Task: estimate the WC result for CsCdCl3 (P63/mmc) (on the lattice of FrCdCl3).
Answer: calculated minimum vertical band gap 3.647 eV
Experimentally, CsCdCl3 (hexagonal perovskite, P63/mmc) has an optical gap of 5.13 eV (nanostructure, diffuse reflectance UV-vis).

Q: What does HSE06 hybrid DFT give for ZnIn2SnF6 (R-3)?
A: The calculated band gap E<sub>g</sub> is 2.7 eV.

Q: What does r2SCAN+rVV10 give for I-MoCu<sub>2</sub>S<sub>4</sub> (I-42m, no. 121)?
A: The shear elastic modulus is 21.9 GPa, the elastic modulus (E) is 53.7 GPa, the negative ratio of transverse to axial strain is 0.23, the density ρ is 4.02 g/cm3, the bulk modulus (K) is 25.3 GPa and the universal anisotropy factor A<sub>U</sub> is 2.9.

Q: What does rVV10 give for AlAuSe<sub>2</sub> (P-4m2, no. 115) (remark: without LO-TO splitting)?
A: The ω<sub>max</sub>(Γ) is 268 cm^-1.